GGA-PBE gives Au [Fm-3m] a density of states within about 0.2 eV of the Fermi level of 0.280 states/eV per atom, a mean Fermi velocity of 13.56 10⁵ m/s, a Drude plasma energy (mean over directions) of 8.991 eV and a resistivity times mean free path, ρλ (mean over directions) of 8.371 10⁻¹⁶ Ω m². When it is measured, the plasma energy is 8.45 eV (Drude fit to optical data).
r²SCAN gives Na [Im-3m] a density of states within about 0.2 eV of the Fermi level of 0.443 states/eV per atom, a mean Fermi velocity of 11.16 10⁵ m/s, a Drude plasma energy (mean over directions) of 6.100 eV and a resistivity times mean free path, ρλ (mean over directions) of 14.37 10⁻¹⁶ Ω m². In experiments on it, the plasma energy is 5.91 eV (from optical plasma edge, core polarisation neglected).
GGA-PBEsol predicts that hexagonal nickel selenide has a density of states within about 0.2 eV of the Fermi level of 0.619 states/eV per atom, a mean Fermi velocity of 4.407 10⁵ m/s, a Drude plasma energy (mean over directions) of 5.361 eV, a Drude plasma energy (in the basal plane) of 4.805 eV, a Drude plasma energy (along c) of 6.328 eV and a resistivity times mean free path, ρλ (mean over directions) of 8.219 10⁻¹⁶ Ω m².
GGA-PBEsol predicts that BeTiSi [P63/mmc] has a density of states within about 0.2 eV of the Fermi level of 0.275 states/eV per atom, a shear modulus (Hill average) of 109.4 GPa, a Young's modulus (Hill average) of 261.4 GPa, an elastic constant C11 of 316.2 GPa, an elastic constant C12 of 71.03 GPa and an elastic constant C13 of 89.67 GPa.
r²SCAN predicts that WTiC$_{2}$ [P$\bar{6}$m2] has a density of states within about 0.2 eV of the Fermi level of 0.553 states/eV per atom, a mean Fermi velocity of 2.707 10⁵ m/s, a Drude plasma energy (mean over directions) of 3.565 eV, a Drude plasma energy (in the basal plane) of 3.916 eV, a Drude plasma energy (along c) of 2.731 eV and a resistivity times mean free path, ρλ (mean over directions) of 13.13 10⁻¹⁶ Ω m².
rev-vdW-DF2 predicts that WB2 [R-3m] has a density of states within about 0.2 eV of the Fermi level of 0.302 states/eV per atom.
GGA-PBEsol predicts that rock-salt hafnium nitride (at p = 12 GPa) has a density of states within about 0.2 eV of the Fermi level of 0.285 states/eV per atom, a mean Fermi velocity of 11.44 10⁵ m/s, a shear modulus (Hill average) of 191.0 GPa, a Young's modulus (Hill average) of 483.7 GPa, an elastic constant C11 of 777.3 GPa and an elastic constant C12 of 128.4 GPa. As measured, HfN (Fm-3m) at ambient pressure has a C12 of 119 GPa (295 K, neutron scattering). As measured, HfN (cubic, Fm-3m) at ambient pressure has a shear modulus of 202 GPa. As measured, HfN (rock salt, Fm-3m) at ambient pressure has a Young's modulus of 498 GPa (orientation average from single-crystal elastic constants) and a C11 of 679 GPa.
GGA-PBEsol predicts that Sr2RuNbO6 [I4/m] (-0.5% biaxial strain in the (001) plane) has a density of states within about 0.2 eV of the Fermi level of 0.329 states/eV per atom, a spin polarisation near the Fermi level of -72.04 %, a largest spin moment on one atom of 0.731 μB, an energy relative to the unstrained cell of 0.679 meV/atom and a mean in-plane stress, positive in tension of -1.776 GPa.
DFT-LDA predicts that a slab model of the (010) surface of ordered Ta$_{0.5}$Nb$_{0.5}$N (ca. 12 Å thick, in the ordered crystal's own setting, outermost N sites occupied by C) has a density of states within about 0.2 eV of the Fermi level of 0.348 states/eV per atom.
GGA-PBE predicts that RuVN2 [P-6m2] (on the lattice of TaVN2) has a density of states within about 0.2 eV of the Fermi level of 0.796 states/eV per atom and a mean Fermi velocity of 2.934 10⁵ m/s.
GGA-PBE gives LaRu$_{2}$ [P6/mmm] a density of states within about 0.2 eV of the Fermi level of 1.120 states/eV per atom and a mean Fermi velocity of 3.291 10⁵ m/s.
DFT-LDA gives Ta$_{2}$VN$_{3}$ [P$\bar{6}$m2] a density of states within about 0.2 eV of the Fermi level of 0.091 states/eV per atom.
GGA-PBE predicts that fcc platinum (at p = 5 GPa) has a density of states within about 0.2 eV of the Fermi level of 1.720 states/eV per atom, a mean Fermi velocity of 4.469 10⁵ m/s, a Drude plasma energy (mean over directions) of 9.029 eV and a resistivity times mean free path, ρλ (mean over directions) of 3.434 10⁻¹⁶ Ω m². In the lab, Pt (Fm-3m) at ambient pressure shows a plasma energy of 6.6 eV (300 K, infrared Drude fit).
PBE+D3(BJ) predicts that an isolated sheet of tantalum disulfide (parallel-stacked bilayer, S on top of Ta) has a density of states within about 0.2 eV of the Fermi level of 0.734 states/eV per atom and a binding energy of the two layers of 0.521 J/m².
r²SCAN predicts that Hf$_{2}$Ge [I4/mcm] ((001) biaxial strain, ε = +0.75%) has a density of states within about 0.2 eV of the Fermi level of 0.358 states/eV per atom, an energy relative to the unstrained cell of 2.118 meV/atom and a mean in-plane stress, positive in tension of 2.165 GPa.
revPBE gives WNb [Pm$\bar{3}$m] a density of states within about 0.2 eV of the Fermi level of 0.651 states/eV per atom.
DFT-LDA predicts that Ti$_{2}$RuCu [P4/mmm] has a density of states within about 0.2 eV of the Fermi level of 0.930 states/eV per atom and a mean Fermi velocity of 2.717 10⁵ m/s.
RPBE predicts that hcp Mg [P63/mmc] has a density of states within about 0.2 eV of the Fermi level of 0.420 states/eV per atom and a mean Fermi velocity of 9.255 10⁵ m/s.
GGA-PBEsol gives Ni$_{3}$CdP [Pm$\bar{3}$m] a density of states within about 0.2 eV of the Fermi level of 0.446 states/eV per atom, a Drude plasma energy (mean over directions) of 3.643 eV and a resistivity times mean free path, ρλ (mean over directions) of 14.80 10⁻¹⁶ Ω m².
rev-vdW-DF2 predicts that an isolated sheet of cobalt ditelluride (parallel-stacked bilayer, Te on top of Co) has a density of states within about 0.2 eV of the Fermi level of 0.571 states/eV per atom.
GGA-PBEsol predicts that Heusler TiPd$_{2}$Sn has a density of states within about 0.2 eV of the Fermi level of 0.623 states/eV per atom and a mean Fermi velocity of 3.379 10⁵ m/s.
WC gives TaRuRhTi [P4mm] a density of states within about 0.2 eV of the Fermi level of 0.818 states/eV per atom and a mean Fermi velocity of 3.684 10⁵ m/s.
PW91 predicts that strontium digallide [P6/mmm] has a density of states within about 0.2 eV of the Fermi level of 0.437 states/eV per atom and a mean Fermi velocity of 5.404 10⁵ m/s.
GGA-PBEsol gives Mg6CuSb [Amm2] a density of states within about 0.2 eV of the Fermi level of 0.318 states/eV per atom.